DFT results

CdCe2O2Se2 (P4_2/nmc, #137) was studied in DFT (r2SCAN), where its electric field gradient Vzz at Se equals -14.2 ×10²¹ V/m² and its EFG asymmetry parameter η at the Se site equals 0.36. Within DFT (r2SCAN), AlCu2Sc8 (C2/m, #12) is found to have a Bader partial charge averaged over Cu sites of -1.65 e and a Bader partial charge averaged over Al sites of -2.32 e. Zn3AgMg2 (Fmmm, #69) was studied in DFT (r2SCAN), where its cell volume per atom equals 16.9 Å^3/atom. Within DFT (r2SCAN), a (110)-oriented surface of In3Mg (Pm-3m, #221) (outermost layer a half-occupied layer of MgIn, subsurface 2 In) is found to have a shift of the outer Mg atoms toward the vacuum, relative to the slab midplane of -0.48 Å and a shift of the outer In atoms toward the vacuum, relative to the slab midplane of -0.18 Å. Within DFT (r2SCAN), the 99Ru Mössbauer spectrum of BiRuAsO (P4/nmm, #129) is found to have a Ru isomer shift relative to Ru metal of -0.50 mm/s, a Ru Mössbauer quadrupole coupling constant e²qQ of 0.43 mm/s, an electric field gradient Vzz at Ru of 5.58 ×10²¹ V/m² and an EFG asymmetry parameter η at the Ru site of 0.00. Within r2SCAN+rVV10, Bi2In2Au2Pt (C2/m, #12) is found to have a calculated band-gap energy (incl. SOC) of 0.00 eV. Within WC, Fe7Pb (I4/mmm) is found to have a magnetic moment per atom of 2.00 μ_B/atom. In_Cd in CdMgSe2 (P3m1, #156) (in the growth that favours it most) was studied in r2SCAN+rVV10 with HSE06 band edges (remark: further charges may be stable), where its E_form at the VBM (q = +1) equals -1.43 eV and its E_form at the VBM (q = -1) equals 3.62 eV. Within DFT (r2SCAN), Al4CuCo3 (P4/mmm, #123) is found to have a ħω_p of 3.94 eV, a root mean square (RMS) electron velocity on the Fermi surface of 5.57 ×10⁵ m/s, a ρλ of 18.4 ×10⁻¹⁶ Ω m², an ωp,min of 3.84 eV, an ωp,max of 4.00 eV and a ρλ along the most favorable axis of 18.0 ×10⁻¹⁶ Ω m². Within MS-PBEl, Zr_Fe in L12 Fe3Ge (16.7% Zr) is found to have a N(E) within ~0.4 eV of EF of 0.695 states/eV per atom, a spin polarisation of the electronic states near the Fermi level of -18.89 %, a net spin magnetisation per cell of 8.34 Bohr magnetons and a largest single-site spin moment (m_max) of 2.648 Bohr magnetons. Within DFT (r2SCAN), Al7S10 (R32, #155) is found to have a calculated Eg (direct) of 3.11 eV. Within r2SCAN+rVV10, LaCuSb2 (P4/nmm) is found to have a compression modulus of 73 GPa. Within DFT (r2SCAN), NaRbN4 (I4_1/amd, #141) is found to have an E_f of -0.14 eV atom⁻¹. Within DFT (PBEsol), Ti2Co4InAl (P4/mmm) is found to have an E_f of -0.39 eV atom⁻¹. Sc4SiC2S (P-6m2, #187) was studied in DFT (r2SCAN), where its electronic DOS at the Fermi energy equals 0.086 per eV per atom. Within r2SCAN shifted to the HSE06 gap, ThCrS3 (Pnma, #62) is found to have a calculated absorption threshold measured from the band-gap energy of 0.29 eV, a direct absorption onset at α = 10 μm⁻¹ of 2.48 eV, an optical absorption coefficient for vertical transitions at a wavelength of 589 nm of 0.00 per μm and a theoretical maximum power conversion efficiency of a 0.5 μm thick solar cell from direct absorption of 14.8 %. Within revPBE0+SOC, Al2Ga2PSbAs2 (Fmm2, #42) is found to have a longitudinal acoustic velocity (polycrystalline average) of 5.468 km/s, a speed of sound (shear waves, polycrystal) of 3.193 km/s and a Debye temperature (elastic) of 365.8 K. Within r2SCAN+rVV10 shifted to the HSE06 gap, GeBrF (P2_1/m, #11) is found to have a zero-frequency electronic refractive index of 2.09, an electronic part of the relative permittivity (εel) of 4.37, a refractive index at 589 nm of 2.19, a zero-frequency electronic birefringence Δn(0) of 0.435, a birefringence (λ = 589 nm) of 0.530 and a reciprocal dispersive power of 14. Within DFT (r2SCAN), Ga4Mg2Sr (Immm, #71) is found to have an unscreened Drude plasma energy of 4.94 eV, a minimum Drude plasma frequency over polarization directions of 4.02 eV, an energy of the lowest-lying plasmon of 12.47 eV, an absorptance averaged over the solar spectrum in the opaque limit of 44 %, a T_vis of a 10 nm film of 23 % and a width of the energy range where the principal components of Re ε differ in sign of 0.00 eV. MoNaRbO4 (P2_1/m, #11) was studied in DFT (r2SCAN), where its b-axis hole effective mass equals 2.6 m0. Within r2SCAN+rVV10, C12H44Cl6N6O4 (P-1, #2) is found to have a 2p orbital population per C atom (occupied states) of 2.9, a C 2p-band center vs. VBM (occupied states) of -5.12 eV, a 1s orbital population per H atom (occupied states) of 0.6, a H 1s-band center vs. VBM (occupied states) of -5.60 eV, a 2p orbital population per O atom (occupied states) of 5.0 and an O 2p-band center vs. VBM (occupied states) of -3.51 eV. In3Pt2PdU3 (P-6, #174) was studied in DFT (PBEsol), where its cell volume per atom equals 20.9 Å^3/atom. Within hybrid DFT (HSE06), WSe2 (C2/m, #12) is found to have a calculated band-gap energy (incl. SOC) of 0.12 eV. In experiments on WSe2 (2H, P63/mmc), the band gap is 1.2 eV. Within DFT (r2SCAN), neutral Se_i in Sn3TiS7Se (R3m, #160) (24-atom cell) (remark: doubtful) is found to have a net spin magnetisation per cell of 0.497 Bohr magnetons and a largest single-site spin moment (m_max) of 0.194 Bohr magnetons.